Simulation summary

PBEsol+DMFT gives C₂Hf₃N₂Ti [Pmm2, #25] an electronic specific heat coefficient of 3.968 mJ/(mol K²).
r²SCAN+rVV10 gives a-IZO (In:Zn = 71:29) (remark: a learned potential made the glass) a vibrational entropy at 300 K of 2.75 k_B per atom and an energy of zero-point motion of 58.6 meV per atom.
r²SCAN+U gives CaO₈V₄ [C2/m, #12] a hull distance of 112 meV per atom, a DOS at EF of 0.22 per eV per atom, a bare electronic specific heat coefficient γ of 6.9 mJ/(mol K²) and a D_calc of 3.74 g/cm^3.
DFT (r2SCAN) predicts that CGaV₂ [P6₃/mmc, #194] has a lattice vibrational entropy at 50 K of 3.6 J/(mol K), a lattice vibrational entropy at 100 K of 18.0 J/(mol K), a lattice vibrational entropy at 200 K of 52.0 J/(mol K), a lattice vibrational entropy at 298 K of 80.4 J/(mol K), a lattice vibrational entropy at 600 K of 140.8 J/(mol K) and a lattice vibrational entropy at 1000 K of 189.6 J/(mol K).
harmonic phonons (r²SCAN+U, with PBEsol+U's Born charges) gives B₆Fe₄O₁₃ [I4̄2m, #121] a r2SCAN+U top-to-bottom frequency ratio of the first phonon gap (1 if gapless) of 1, a r2SCAN+U ZPE of 108.0 meV per atom, a vibrational contribution to the entropy at T = 298 K from r2SCAN with a Hubbard U correction of 276 J/(mol K) and a phonon heat capacity at 298 K in the harmonic approximation (r2SCAN+U) of 322 J/(mol K).
PBEsol+DMFT predicts that Ni6Se [R-3m] has an electronic specific heat coefficient of 37.415 mJ/(mol K²).
DFT (r2SCAN) gives NbO₅Sb [C2/c, #15] a lattice vibrational entropy at 50 K of 7.0 J/(mol K), a lattice vibrational entropy at 100 K of 28.7 J/(mol K), a lattice vibrational entropy at 200 K of 79.8 J/(mol K), a lattice vibrational entropy at 298 K of 125.3 J/(mol K), a lattice vibrational entropy at 600 K of 226.8 J/(mol K) and a lattice vibrational entropy at 1000 K of 310.8 J/(mol K).
DFT (r2SCAN) gives In₅IrLa [P4/mmm, #123] an isobaric heat capacity at 300 K of 175.0 J/(mol K), a specific heat (300 K) of 0.194 J/(g K) and a molar electronic heat capacity Ce of 1.4 J/(mol K).
PET-OMAD-S (machine-learned potential) predicts that Bi₂Se₃ [P2₁/m, #11] has a lowest zone-centre optic mode frequency (negative when imaginary) of 35.27 1/cm, a mean coefficient of linear thermal expansion at T = 300 K of 11.43 ppm/K, an average Grüneisen parameter at 300 K of 0.654, a heat capacity Cp at 300 K of 122.85 J/(mol K) and an absolute entropy at 298.15 K of 237.00 J/(mol K). Measurements on Bi2Se3 (R-3m) find a linear thermal expansion coefficient of 13.67 10⁻⁶/K (at 270 K, by x-ray diffraction, on a powder), a Grüneisen parameter of 1.4, a heat capacity of 124.3 J/(mol K) (298 K) and a standard entropy of 57.3 cal/(mol K) (298 K).
PBEsol+DMFT predicts that RuNiCo6 [Pmm2] has an electronic specific heat coefficient of 93.28 mJ/(mol K²).
PBEsol+DMFT gives WRu2Ni [P4/mmm] (+1% uniaxial strain along [001]) an electronic specific heat coefficient of 6.768 mJ/(mol K²).
r²SCAN, harmonic, at constant volume predicts that cubic perovskite BaNbO3 [Pm-3m] has a constant-volume heat capacity at 298 K (r2SCAN, harmonic approximation) of 101.5 J/(mol K).
DFT (r2SCAN) predicts that Co-B-W metallic glass (20 at.% B and 5 at.% W, balance Co) (remark: a learned potential made the glass) has a vibrational entropy at 300 K of 3.03 k_B per atom and an energy of zero-point motion of 48.9 meV per atom.
DFT (r2SCAN) gives Al₅AuCaPt [Imm2, #44] a hull distance of 47 meV per atom, an E_coh of 4.33 eV atom⁻¹, a DOS at EF of 0.24 per eV per atom, a bare electronic specific heat coefficient γ of 4.56 mJ/(mol K²), a D_calc of 6.35 g/cm^3 and an energy of formation including the spin-orbit interaction of -0.697 eV atom⁻¹.
DFT (r2SCAN) gives Au₂La₅NRh [Cmc2₁, #36] a hull distance of 25 meV per atom, an E_coh of 5.01 eV atom⁻¹, a DOS at EF of 0.61 per eV per atom, a bare electronic specific heat coefficient γ of 13.05 mJ/(mol K²), a D_calc of 7.98 g/cm^3 and an energy of formation including the spin-orbit interaction of -0.938 eV atom⁻¹.
DFT (r2SCAN) predicts that GaSn₃Zr₅ [P6₃/mcm, #193] has a hull distance of 0.0 meV per atom, an E_coh of 5.29 eV atom⁻¹, a DOS at EF of 0.62 per eV per atom, a bare electronic specific heat coefficient γ of 13.23 mJ/(mol K²), a D_calc of 7.59 g/cm^3 and an energy of formation including the spin-orbit interaction of -0.727 eV atom⁻¹.
r²SCAN+U predicts that corundum-type Co₄Nb₂O₉ has a constant-volume heat capacity at 50 K of 39 J/(mol K), a constant-volume heat capacity at 100 K of 123 J/(mol K), a constant-volume heat capacity at 200 K of 237 J/(mol K), a constant-volume heat capacity at 298 K of 294 J/(mol K), a constant-volume heat capacity at 600 K of 350 J/(mol K) and a constant-volume heat capacity at 1000 K of 364 J/(mol K).
DFT (r2SCAN) gives Cu₉Mn₃P₇Pr₂ [P6̄, #174] a hull distance of 0.0 meV per atom, a DOS at EF of 0.09 per eV per atom, a bare electronic specific heat coefficient γ of 4.4 mJ/(mol K²), a D_calc of 6.68 g/cm^3 and a net magnetisation without the 4f contribution of 4.8 μB per formula unit.
PBEsol+DMFT predicts that CGa₂Ti₆ [Fm3̄m, #225] (remark: doubtful: the k-mesh, or the interpolation on it, may be too coarse) has an electronic specific heat coefficient of 68.418 mJ/(mol K²).
r²SCAN+rVV10 predicts that BrGaSr₂ [P2₁/m, #11] has a hull distance of 1 meV per atom, an E_coh of 3.28 eV atom⁻¹, a DOS at EF of 0.15 per eV per atom, a bare electronic specific heat coefficient γ of 1.40 mJ/(mol K²) and a D_calc of 4.29 g/cm^3.
DFT (r2SCAN) predicts that La₃O₃Sb [C2/m, #12] has a constant-volume heat capacity at 50 K of 50.4 J/(mol K), a constant-volume heat capacity at 100 K of 98.7 J/(mol K), a constant-volume heat capacity at 200 K of 142.1 J/(mol K), a constant-volume heat capacity at 298 K of 157.5 J/(mol K), a constant-volume heat capacity at 600 K of 170.1 J/(mol K) and a constant-volume heat capacity at 1000 K of 172.9 J/(mol K).
DFT (r2SCAN) gives GaNb₂Pt [P2₁/m, #11] a hull distance of 80 meV per atom, an E_coh of 5.87 eV atom⁻¹, a DOS at EF of 0.59 per eV per atom, a bare electronic specific heat coefficient γ of 5.52 mJ/(mol K²), a D_calc of 11.49 g/cm^3 and an energy of formation including the spin-orbit interaction of -0.520 eV atom⁻¹.
DFT (r2SCAN) predicts that GaLaPt₄ [P6̄m2, #187] has a hull distance of 78 meV per atom, an E_coh of 5.82 eV atom⁻¹, a DOS at EF of 0.46 per eV per atom, a bare electronic specific heat coefficient γ of 6.48 mJ/(mol K²), a D_calc of 14.7 g/cm^3 and an energy of formation including the spin-orbit interaction of -0.878 eV atom⁻¹.
r²SCAN+DMFT at 600 K with a fixed double counting predicts that NiSi [C2/m, #12] (double counting: fixed, bands: r2scan, kelvin: 600) has a share of the density of states projected onto magnetic ions at the poorer gap edge in dynamical mean-field theory (0 if there is no gap or a wide band sets it) of 0.00 % and an electronic heat capacity coefficient by DMFT of 1.4 mJ/(mol K²). Experimentally, NiSi (Pnma) has a Sommerfeld coefficient of 1.73 mJ/(mol K²).